BaLaNiSbO6 (Cm) by hybrid DFT (HSE06) → maximum spin magnetic moment on a single atom 1.733 Bohr magnetons
MnZn2N3 (Cmc21) by hybrid DFT (HSE06) (remark: not the ground state) → maximum spin magnetic moment on a single atom 1.944 Bohr magnetons
CoPtBr6 (C2/m), spins alternating (001) planes by r²SCAN+rVV10 → maximum spin magnetic moment on a single atom 2.565 Bohr magnetons, total energy with respect to the ferromagnetically initialised solution -2.45 meV per Co atom
Tl2MnSiTe4 (I-42m) by PBEsol+SOC → maximum spin magnetic moment on a single atom 4.188 Bohr magnetons, max. abs. orbital moment on a single atom 0.030 Bohr magnetons
NaCrS2 (P-3m1), on the lattice of NaCrSe2 by MGGAC → maximum spin magnetic moment on a single atom 3.095 Bohr magnetons [lab value: unstrained NaCrS2 (O3-type layered, rhombohedral, R-3m): ordered moment 3 μB (for Cr, quoted experimental value)]
Cs2MnCl6 (Fm-3m) by vdW-DF-cx → maximum spin magnetic moment on a single atom 2.793 Bohr magnetons
OsS2Br12 (C2/m) by rVV10 → maximum spin magnetic moment on a single atom 1.217 Bohr magnetons
CsMnCl3 (Pm-3m), +3% biaxial strain in the (001) plane by HLE17 → maximum spin magnetic moment on a single atom 4.592 Bohr magnetons
rutile-type NiF2 by WC → maximum spin magnetic moment on a single atom 1.587 Bohr magnetons [lab value: ordered moment 2 μB (rutile, for Ni)]
GdInO3 (P3m1), 1 + 1 superlattice by DSH → maximum spin magnetic moment on a single atom 6.923 Bohr magnetons
ZnMn3Te4 (R3m) by optPBE-vdW (remark: not the ground state) → maximum spin magnetic moment on a single atom 4.319 Bohr magnetons
post-perovskite NaCoF3, (110) surface plane, 8.5 Å film by DFT (r2SCAN) → maximum spin magnetic moment on a single atom 2.688 Bohr magnetons
VWS3Se (P3m1), on the lattice of TaWS3Se by HSE06+D3(BJ) → maximum spin magnetic moment on a single atom 1.098 Bohr magnetons
Ni2V2O7 (C2/c) by hybrid DFT (HSE06) (remark: not the ground state) → maximum spin magnetic moment on a single atom 1.714 Bohr magnetons
Fe2Mn5Ni3 (C2/m), on the lattice of Fe2Pt5Ni3 by DFT (PBEsol) → maximum spin magnetic moment on a single atom 3.466 Bohr magnetons
Rb2CoO3 (Cmce), (110) surface, 7.8 Å film by WC (remark: not the ground state) → maximum spin magnetic moment on a single atom 2.385 Bohr magnetons
NaMoTl2F6 (Fm-3m) by DFT (r2SCAN) → maximum spin magnetic moment on a single atom 1.966 Bohr magnetons
Ca2CoO3 (P-3m1), on the lattice of Ca2MnO3 by DFT (r2SCAN) → maximum spin magnetic moment on a single atom 2.666 Bohr magnetons
orthorhombic GdScO3, -3% uniaxial strain along [001], other dimensions held by DFT (r2SCAN) → maximum spin magnetic moment on a single atom 6.907 Bohr magnetons, total energy per atom referenced to zero strain 10.63 meV atom⁻¹, uniaxial tensile stress (negative in compression) -9.121 GPa
CsUAuTe3 (Cmcm), +1.2% biaxial strain in the (010) plane by DFT (r2SCAN) (remark: doubtful: the cells may be in different spin or electronic states, so their differences needn't come from the stated change) → maximum spin magnetic moment on a single atom 2.269 Bohr magnetons, total energy per atom referenced to zero strain -1.709 meV atom⁻¹
SrMn2F6 (P-31m) by LMBJ → maximum spin magnetic moment on a single atom 4.698 Bohr magnetons
RbCr5S8 (C2/m) by DFT (PBEsol) → maximum spin magnetic moment on a single atom 2.638 Bohr magnetons
FeSiO3 (Pmma) by hybrid DFT (HSE06) → maximum spin magnetic moment on a single atom 3.688 Bohr magnetons
gamma-MnSe, (10-10) surface plane, 10.8 Å film by hybrid DFT (HSE06) (remark: not the ground state) → maximum spin magnetic moment on a single atom 4.558 Bohr magnetons